First-principles data

We ran self-consistent phonons (a learned potential corrected by PBEsol, on DFT's structure as the potential relaxed it when warm) on elpasolite Rb2KCoF6 (temperature: 300) and found that its lowest static frequency in the superlattice at 300 K by SCPH in a potential corrected to PBEsol is 32 cm⁻¹, its static frequency of the softest mode that doubles the cell at 300 K by SCPH in a potential corrected to PBEsol is 48 cm⁻¹, its static frequency of the lowest optical mode at Γ at 300 K by SCPH in a potential corrected to PBEsol is 47 cm⁻¹, its anharmonicity σ at 300 K by SCPH in a potential corrected to PBEsol is 0.28, its volume at 300 K by SCPH in a potential corrected to PBEsol is 16.62 Å³ per atom and its vibrational free energy at 300 K by SCPH in a potential corrected to PBEsol is -10.3 meV per atom.
When NaPd2In [I4/mmm] (temperature: 300) is calculated with self-consistent phonons (a learned potential corrected by PBEsol, on DFT's structure as the potential relaxed it when warm), the lowest static frequency in the superlattice at 300 K by SCPH in a potential corrected to PBEsol is 32 cm⁻¹, the static frequency of the softest mode that doubles the cell at 300 K by SCPH in a potential corrected to PBEsol is 32 cm⁻¹, the static frequency of the lowest optical mode at Γ at 300 K by SCPH in a potential corrected to PBEsol is 105 cm⁻¹, the anharmonicity σ at 300 K by SCPH in a potential corrected to PBEsol is 0.25, the volume at 300 K by SCPH in a potential corrected to PBEsol is 17.01 Å³ per atom and the vibrational free energy at 300 K by SCPH in a potential corrected to PBEsol is -35.7 meV per atom.
We ran self-consistent phonons (a learned potential corrected by PBEsol, on DFT's structure as the potential relaxed it when warm) on calcium lutetium oxide (CaLu2O4) [Fd-3m] (temperature: 300) and found that its lowest static frequency in the superlattice at 300 K by SCPH in a potential corrected to PBEsol is 56 cm⁻¹, its static frequency of the softest mode that doubles the cell at 300 K by SCPH in a potential corrected to PBEsol is 56 cm⁻¹, its static frequency of the lowest optical mode at Γ at 300 K by SCPH in a potential corrected to PBEsol is 70 cm⁻¹, its anharmonicity σ, with zero-point motion, at 300 K by SCPH in a potential corrected to PBEsol is 0.23, its volume at 300 K by SCPH in a potential corrected to PBEsol is 14.87 Å³ per atom and its vibrational free energy at 300 K by SCPH in a potential corrected to PBEsol is 24.0 meV per atom. In the lab, CaLu2O4 (Pnma) shows a volume of 13.29 Å³/atom (diffraction).
We ran self-consistent phonons (a learned potential corrected by PBEsol, on DFT's structure as the potential relaxed it when warm) on actinium fluoride (AcF3) [P63/mmc] (temperature: 300) and found that its lowest static frequency in the superlattice at 300 K by SCPH in a potential corrected to PBEsol is -59 cm⁻¹, its static frequency of the softest mode that doubles the cell at 300 K by SCPH in a potential corrected to PBEsol is 31 cm⁻¹, its static frequency of the lowest optical mode at Γ at 300 K by SCPH in a potential corrected to PBEsol is 52 cm⁻¹, its anharmonicity σ at 300 K by SCPH as relaxed by a learned potential corrected to PBEsol is 0.39 and its volume at 300 K by SCPH in a potential corrected to PBEsol is 15.02 Å³ per atom.